Computed values

hybrid DFT (HSE06) predicts that triclinic C$_{14}$H$_{16}$N$_2$S (space group P-1, no. 2) has a calculated direct gap E$_g$^dir of 4.15 eV and a calculated E$_g$^SOC of 4.04 eV.
hybrid DFT (HSE06) predicts that triclinic C$_{18}$H$_{15}$Cl$_3$O$_2$ (space group P-1, no. 2) has a calculated direct gap E$_g$^dir of 3.17 eV and a calculated E$_g$^SOC of 3.17 eV.
DFT (r2SCAN) predicts that trigonal Ta$_2$MgSr$_3$O$_9$ (space group P-3m1, no. 164) has a calculated direct gap E$_g$^dir of 4.10 eV.
hybrid DFT (HSE06) predicts that monoclinic RhNiY$_2$O$_6$ (space group P2$_1$/c, no. 14) has a calculated direct gap E$_g$^dir of 1.42 eV.
hybrid DFT (HSE06) gives rhombohedral TiMnO$_3$ (space group R-3c, no. 167) a calculated direct gap E$_g$^dir of 3.22 eV.
DFT (r2SCAN) predicts that K2Cu2ThS4 (space group C2/m) has a calculated direct gap E$_g$^dir of 1.30 eV. As measured, it has an optical gap of 2.17 eV (at an unstated temperature, by optical spectroscopy).
hybrid DFT (HSE06) predicts that rhombohedral TcAg$_2$I$_6$ (space group R-3, no. 148) has a calculated direct gap E$_g$^dir of 1.39 eV.
hybrid DFT (HSE06) predicts that rhombohedral CaMnB$_2$O$_6$ (space group R-3c, no. 167) has a calculated direct gap E$_g$^dir of 3.95 eV.
r2SCAN+rVV10 gives orthorhombic InSc$_3$Se$_6$ (space group Fdd2, no. 43) a calculated direct gap E$_g$^dir of 1.14 eV.
hybrid DFT (HSE06) gives rhombohedral Sb$_8$Te$_9$ (space group R-3m, no. 166) a calculated direct gap E$_g$^dir of 0.07 eV.
hybrid DFT (HSE06) gives monoclinic CuRbCl$_3$ (space group C2/c, no. 15) a calculated direct gap E$_g$^dir of 2.80 eV.
hybrid DFT (HSE06) gives orthorhombic Sc$_2$GeO$_5$ (space group Cmcm, no. 63) a calculated direct gap E$_g$^dir of 5.49 eV.
hybrid DFT (HSE06) gives monoclinic IrPdSr$_2$O$_6$ (space group C2/m, no. 12) a calculated direct gap E$_g$^dir of 1.75 eV.
hybrid DFT (HSE06) predicts that orthorhombic PaLiKSe$_3$ (space group Cmcm, no. 63) has a calculated direct gap E$_g$^dir of 2.38 eV.
hybrid DFT (HSE06) predicts that tetragonal V$_5$CdK$_4$O$_{15}$Cl (space group P4, no. 75) has a calculated direct gap E$_g$^dir of 3.58 eV and a calculated E$_g$^SOC of 3.54 eV.
r2SCAN+rVV10 predicts that tetragonal PtRb$_2$Cl$_4$ (space group P4/mmm, no. 123) has a calculated direct gap E$_g$^dir of 2.23 eV and a calculated E$_g$^SOC of 1.95 eV.